Simulation summary

1. MoPt₃Zn₂ [P4/mmm, #123]: DFT-r2SCAN bulk modulus 220 GPa
2. Y₃Ni₂Rh₇ [R3̄m, #166]: DFT-r2SCAN bulk modulus 176 GPa
3. Pt₂InSb [P6̄m2, #187]: r²SCAN+rVV10 bulk modulus 148 GPa
4. Zr₃RhAu₂Al₃ [P6̄2m, #189]: DFT-r2SCAN bulk modulus 150 GPa
5. FeCo₂Pd₃ [Cmmm, #65]: DFT-r2SCAN bulk modulus 179 GPa
6. Y₄IrAl₁₂ [Im3̄m, #229]: DFT-r2SCAN bulk modulus 92 GPa
7. MAX-phase chromium aluminium carbide: optB86b-vdW bulk modulus 181 GPa; vs experimental value: bulk modulus 165 GPa (powder, synchrotron X-ray diffraction in diamond-anvil cell)
8. Sr₃MnSi₂O₈ [P3̄m1, #164]: r²SCAN+U bulk modulus 107 GPa
9. alpha-lead tin tetrafluoride: r²SCAN+rVV10 bulk modulus 38 GPa
10. Sr₂Ga [C2/m, #12]: r²SCAN+rVV10 bulk modulus 20 GPa
11. Sc₆MgNi₂ [Immm, #71]: DFT-r2SCAN bulk modulus 68 GPa
12. Y₃Si₃O₁₀F [P2₁/c, #14]: DFT-r2SCAN bulk modulus 130 GPa